With r²SCAN+rVV10 with HSE06 band edges, we obtain for an α-W(111) contact on hexagonal BN(0001) (remark: this method failed a lab check: a barrier's change between two metals on one substrate) an n-type Schottky barrier of 2.23 eV and a p-type Schottky barrier of 3.29 eV.
With G0W0+BSE, we obtain for orthorhombic SbF<sub>3</sub> (Ama2, #40) (1.5 GPa) a binding energy E<sub>b</sub> of the lowest-energy direct exciton of 1.088 eV and an index of refraction at 589 nm (excitons included) of 1.810. When SbF3 (Ama2) at ambient pressure is measured, the refractive index is 1.62 (at 589 nm, middle principal value).
Calculations on trigonal Rb<sub>3</sub>PbZn<sub>2</sub>F<sub>9</sub> (P-3m1, #164) with HSE06 yield a calculated minimum vertical gap between the valence and conduction bands of 6.11 eV, a calculated energy gap including spin-orbit interaction of 5.10 eV and a calculated lowest direct energy gap with spin–orbit effects of 5.59 eV.
With r²SCAN+rVV10, we obtain for monoclinic C<sub>4</sub>H<sub>14</sub>Cl<sub>2</sub>N<sub>2</sub> (P2<sub>1</sub>/c, #14) an electron density-of-states effective mass of 1.2 m_0, an effective DOS N<sub>c</sub> (T = 300 K) of 3.4e+19 cm⁻³, a spacing of the two lowest CBs of 0.43 eV, an effective mass of a hole (m*<sub>h</sub>) of 2.2 m_0, a valence band DOS mass of 2.6 m_0 and an effective valence band density of states (300 K) of 1e+20 cm⁻³.
Calculations on Ir2ZrIn (Pmmm) with r2SCAN yield a number of 5p electrons per indium atom in filled states of 2.2 and a mean energy of the filled indium 5p states measured from the Fermi level of -4.43 eV.
Calculations on hexagonal Li<sub>2</sub>As (P-62c, #190) with r2SCAN yield a width of the hyperbolic frequency range of 0.79 eV and a mean imaginary part of the interband dielectric function from 800 to 2500 nm of 2.9.
Calculations on monoclinic GeAs (C2/c, #15) with r2SCAN yield a volume per atom of 26.8 Å^3/atom.
Calculations on Ca3YAs3 (P213) (at 300 K) with r2SCAN yield a cubic anharmonic force as a percentage of the harmonic force at classical thermal displacements of 16, a four-phonon scattering as a percentage of all scattering of heat-carrying phonons of 8 and a percentage of lattice thermal conductivity from wave-like tunnelling of 15.
Calculations on rhombohedral AgPb<sub>2</sub>PuO<sub>6</sub> (R3, #146) with r2SCAN yield a hole eff. mass (ab plane) of 4.6 m_0 and a hole effective mass along [001] of 11 m_0.
With PBEsol, we obtain for hexagonal ZrFeSb (P6<sub>3</sub>mc, #186) a calculated band gap of 0.00 eV.
Calculations on orthorhombic BaC<sub>2</sub>O<sub>5</sub> (Pna2<sub>1</sub>, #33) with HSE06 yield a net magnetization of 0.00 μB per atom.
Calculations on trigonal Mg<sub>2</sub>ZnAs<sub>2</sub> (P3m1, #156) with r2SCAN yield a ρ<sub>calc</sub> of 4.37 g/cc and a ΔE vs. competing phases of 9 meV per atom.
Calculations on tetragonal Heusler Rh<sub>2</sub>FeSn with r2SCAN yield a net magnetization of 1.03 μB per atom. Experimentally, it has a saturation moment per atom of 0.925 μB.
Calculations on tetragonal Li<sub>8</sub>Au (I4/mmm, #139) with PBEsol yield a modulus of rigidity (G) of 8 GPa and a Young's modulus of 22 GPa.
With r²SCAN+rVV10 with HSE06 band edges, we obtain for Fm-3m HfO2(110) on Cmc21 Ge2ON2(110) a barrier height for holes going from the film to the substrate of -0.72 eV and a barrier height for electrons going from the substrate to the film of 0.25 eV.
With vdW-DF2, we obtain for trigonal Li<sub>2</sub>PbF<sub>6</sub> (P-31m, #162) a lowest ω<sub>opt</sub>(Γ) (< 0 if imaginary) of 127.5 cm^-1.
Calculations on tetragonal Pt<sub>4</sub>SeS<sub>3</sub> (P-4m2, #115) with HSE06 yield an electronic dielectric constant of 10.7, a real part of the refractive index of 3.27, a refractive index anisotropy (Δn) of 0.575, a normal-incidence reflectivity from ε<sub>∞</sub> of 0.283 and an α<sub>el</sub> of 28.3 Å³ per formula unit.
Calculations on hexagonal Mg<sub>3</sub>Au (P6<sub>3</sub>/mmc, #194) with r2SCAN yield a width of the hyperbolic frequency range of 0.00 eV and a mean imaginary part of the interband dielectric function from 800 to 2500 nm of 22.
With HSE06, we obtain for In3V2F9 (R-3c) a calculated band gap of 3.33 eV.
With r²SCAN+rVV10, we obtain for rhombohedral C<sub>6</sub>H<sub>18</sub>Cr<sub>2</sub>N<sub>12</sub> (R-3, #148) (2 GPa) a volumetric strain of -8.224 %.
With HSE12s+SOC, we obtain for orthorhombic MoO<sub>3</sub> a calculated band gap of 1.09 eV. Measurements on it find a band gap of 3.2 eV (orthorhombic alpha-MoO3).
Calculations on cubic MgMnIrPt (F-43m, #216) with HSEsol (remark: not the ground state) yield a bulk elastic modulus of 176 GPa.
Calculations on Cu6AuGe2 (Immm) with r2SCAN yield a calculated band gap of 0.00 eV.
Calculations on tetragonal Y<sub>9</sub>Mg<sub>5</sub>Ni<sub>4</sub> (P4/mmm, #123) with r2SCAN yield a density of electronic states at ε<sub>F</sub> of 0.75 per eV per atom.
Calculations on rhombohedral LiTl<sub>4</sub>Np<sub>3</sub>Te<sub>8</sub> (R-3m, #166) with r²SCAN+rVV10 yield a m(Np) of 3.59 Bohr magnetons.
With r2SCAN, we obtain for monoclinic La<sub>8</sub>Co<sub>3</sub>Rh (Cm, #8) a ρλ product along the least favorable axis of 46.8 ×10⁻¹⁶ Ω m².
With r²SCAN + spin-orbit coupling, we obtain for monoclinic PtGeSe<sub>4</sub> (C2/m, #12) (remark: The undoped crystal's own electrons and holes change the coefficient by 10 μV/K or more up to 10¹⁸ per cm³ at 600 K and up to 10¹⁹ at 900 K, and the second set's often at heavier doping and lower temperature too. Those values hang on the gap, and on giving electrons and holes the same relaxation time. r2SCAN usually makes a gap too narrow. HSE06 gives these bands a gap of 0.94 eV) an intrinsic electrical conductivity in the most conductive direction divided by the relaxation time at 600 K of 0.027 ×10¹⁸ per Ω m s, an intrinsic electrical conductivity in the most conductive direction divided by the relaxation time at 900 K of 0.39 ×10¹⁸ per Ω m s, a σ<sub>2</sub>/τ (undoped, 600 K) of 0.011 ×10¹⁸ per Ω m s, a σ<sub>2</sub>/τ (undoped, 900 K) of 0.21 ×10¹⁸ per Ω m s, an undoped σ/τ along the least conducting axis at 600 K of 0.011 ×10¹⁸ per Ω m s and an undoped σ/τ along the least conducting axis at 900 K of 0.18 ×10¹⁸ per Ω m s.
Calculations on the (100) surface of tetragonal TiMn<sub>2</sub>Ga<sub>5</sub> (I4/mmm, #139) (3.8 Å thick film) with PBEsol yield a net magnetization of 0.75 μB per atom.
Calculations on gamma-Mg<sub>2</sub>GeO<sub>4</sub> with r²SCAN0, of the electrons alone, at long wavelengths yield a refractive index anisotropy (Δn) of 0.000 and a real part of the refractive index of 1.722. When it is measured, the refractive index is 1.768 (spinel, at 589 nm).
Calculations on an As–As defect pair (As<sub>Ge</sub>–As<sub>Ge</sub>) in Ge with HSE06 yield a total magnetization for charge state q = +2 of 0 Bohr magnetons, a total magnetization for charge state q = +1 of 1 Bohr magnetons and a total magnetization for charge state q = 0 of 0 Bohr magnetons.
With r2SCAN, we obtain for monoclinic Sr<sub>4</sub>ThN<sub>4</sub> (C2/m, #12) a heat of formation of -1.01 eV/atom.
With r²SCAN with HSE06 band edges, we obtain for F replacing O (F<sub>O</sub>) in triclinic Hf<sub>7</sub>ZrO<sub>16</sub> (P1, #1) (1a site at (0.19, 0.55, 0.4)) a ZPL position for hole capture by a center of charge 0 of 5.07 eV, an E<sub>rel</sub> (h⁺ capture at q = 0) of 0.91 eV, a mean phonon energy ħω for hole capture at q = 0 of 67 meV, a S (Huang–Rhys, lower bound) for h⁺ capture at q = 0 of 13.6, a classical activation barrier to radiationless hole capture at a centre of charge 0 of 4.74 eV and a PL peak position for radiative hole capture by the 0 charge state of 4.16 eV.